Computed values

## rhombohedral Al2Bi2BaO7 (space group R32, No. 155), (0001) plane strained biaxially by -0.75%
AM05 results
average volume per atom: 18 Å3/atom

## tetragonal In4AgNi (space group P4/mmm, No. 123), at a pressure of 6 GPa
AM05 results
average volume per atom: 20 Å3/atom

## orthorhombic C6H14Cl4N4 (space group Pnnm, No. 58)
r2SCAN+rVV10 results
average volume per atom: 10 Å3/atom
experimental value: volume = 10.22 Å³/atom (150 K, diffraction)

## orthorhombic CdLaNaTe3 (space group Cmcm, No. 63)
r2SCAN+rVV10 results
average volume per atom: 34 Å3/atom

## hexagonal NbTa2B6 (space group P6/mmm, No. 191)
r²SCAN results
average volume per atom: 9 Å3/atom

## cubic SnAuTe (space group P2_13, No. 198)
r2SCAN+rVV10 results
average volume per atom: 26 Å3/atom

## Li5PTe (space group P4/mmm)
MS2 results
average volume per atom: 17 Å3/atom

## orthorhombic Ir3Ta2B5 (space group Cmcm, No. 63)
r²SCAN results
average volume per atom: 11 Å3/atom

## monoclinic BiLu3O3 (space group C2/m, No. 12)
r²SCAN results
average volume per atom: 18 Å3/atom

## monoclinic RhNi2Te2 (space group P2_1/m, No. 11)
r²SCAN results
average volume per atom: 18 Å3/atom

## ZnHg3Se4 (space group Amm2)
r²SCAN results
average volume per atom: 29 Å3/atom

## orthorhombic Bi3Fe (space group Pnma, No. 62)
r2SCAN+rVV10 results
average volume per atom: 27 Å3/atom

## hexagonal Ga3Rh2La3 (space group P-62m, No. 189)
r²SCAN results
remark: doubtful: this method may have relaxed the cell to another structure than the given one
average volume per atom: 25 Å3/atom

## rock-salt AlN, -0.75% uniaxial deformation along [001]
rVV10 results
average volume per atom: 9 Å3/atom
experimental value: unstrained AlN (P63mc): volume = 10.43 Å³/atom (diffraction)

## monoclinic TaHfSeS3 (space group Pm, No. 6)
r2SCAN+rVV10 results
average volume per atom: 21 Å3/atom

## Sr2PtAgN (space group P4/mmm)
r2SCAN+SOC results
average volume per atom: 23 Å3/atom

## monoclinic ordered AgTe0.5S1.5 (space group Cc, No. 9)
r2SCAN+rVV10 results
average volume per atom: 23 Å3/atom
experimental value: volume = 22.90 Å³/atom (diffraction)

## monoclinic Ti9N7 (space group C2/m, No. 12)
r²SCAN results
average volume per atom: 11 Å3/atom

## PdPt5 (space group P4/mmm)
r²SCAN results
average volume per atom: 15 Å3/atom

## Mg6SO3Se2 (space group P1), at 6 GPa
GGA-PBEsol results
average volume per atom: 15 Å3/atom

## cubic InRh4Ti4Sb3 (space group P-43m, No. 215)
r²SCAN results
average volume per atom: 19 Å3/atom

## monoclinic Ga3CuNi2Y6Lu6Ge6 (space group P2_1/m, No. 11)
r²SCAN results
average volume per atom: 22 Å3/atom

## SnSiSe3 (space group R-3)
MACE-MPA-0 (machine-learned potential) results
average volume per atom: 25 Å3/atom

## orthorhombic MoV2Ti (space group Immm, No. 71)
r²SCAN results
average volume per atom: 15 Å3/atom

## orthorhombic AlNi4Ge (space group Pmc2_1, No. 26)
r²SCAN results
average volume per atom: 11 Å3/atom

## orthorhombic Al3Pd6Nb2Ta (space group Cmmm, No. 65)
r²SCAN results
average volume per atom: 15 Å3/atom

## hexagonal GaPd2Mg (space group P6_3/mmc, No. 194)
MACE-MPA-0 (machine-learned potential) results
average volume per atom: 17 Å3/atom

## rhombohedral Y2Te3 (space group R-3m, No. 166)
r²SCAN results
average volume per atom: 36 Å3/atom

## tetragonal In3HfSc2 (space group P4/mmm, No. 123)
WC results
average volume per atom: 21 Å3/atom

## Bi4Cu3V2O14 (space group P-1)
r2SCAN+U results
average volume per atom: 13 Å3/atom
experimental value: volume = 13.40 Å³/atom (293 K, diffraction)

## trigonal ordered In0.75Ga0.25Se (space group P3m1, No. 156)
r2SCAN+D4 results
average volume per atom: 28 Å3/atom

## trigonal MoTi3Ge2 (space group P-3m1, No. 164)
PET-OMat-S (machine-learned potential) results
average volume per atom: 16 Å3/atom